compound	symmetry	case	method	volume per atom [Å3/atom]	experiment
LaGaAl	P6/mmm	-	r²SCAN	25	-
intermetallic AgTi$_5$	P$\bar{6}$m2	-	GGA-PBEsol	17	-
tantalum cobalt germanide (TaCo$_4$Ge$_5$)	P4/mmm	-	HISS	13	-
intermetallic Zr$_4$Zn$_3$In	P4/mmm	-	HSE	19	-
intermetallic MgHf$_3$Pt$_2$	Pmc2$_1$	-	r²SCAN	20	-
BaSbAs	Amm2	at a pressure of 1.5 GPa	vdW-DF	34	-
Ca$_6$Ge$_2$ON	Fm$\bar{3}$m	-	r²SCAN	21	-
hafnium manganese nickel silicide (Hf$_4$Mn$_5$NiSi$_2$)	Amm2	-	r²SCAN	15	-
Pr$_3$TaO$_4$Br$_6$	P6$_3$/m	-	r²SCAN+rVV10	22	-
CsNaLi$_6$Si$_8$O$_{20}$	P1	spin-unpolarized	r²SCAN+rVV10	13	-
barium lanthanum aluminum oxide (Ba$_2$La$_3$Al$_2$O$_9$)	I4/mmm	-	r²SCAN	14	-
tin sulfide (SnS$_2$)	I$\bar{4}$2d	spin-unpolarized	r²SCAN+rVV10	27	-
calcium sulfide (CaS$_3$)	Aea2	under biaxial strain of -2.25% in the (001) plane	r²SCAN	22	-
Ba$_2$ZnAsBi	P2$_1$/m	under biaxial strain of -3% in the (010) plane	PET-MAD-S 1.6 (machine-learned potential)	35	-
CaSnSiO$_5$	C2/c	-	revPBE	13	volume = 12.16 Å³/atom (diffraction)
LaNi2SbAs	Cmcm	-	HISS	18	-
potassium thallium lead bromide (KTlPb$_2$Br$_6$)	R3	-	B3PW91	40	-
CaB$_2$S$_4$	P2$_1$/c	-	r²SCAN	18	-
In$_3$AlAs$_3$P	R3m	-	PET-MAD-S 1.6 (machine-learned potential)	26	-
CaLa3Co	C2/m	-	r²SCAN	36	-
Rb2Ca2NpO6	C2/m	-	r²SCAN	18	-
potassium lead gallium fluoride (KPbGaF$_6$)	P312	-	r²SCAN	18	-
hafnium selenide (HfSe)	Fm$\bar{3}$m	spin-unpolarized	r²SCAN	20	-
C10H11Cl4CuN3	P-1	-	r²SCAN+rVV10	12	-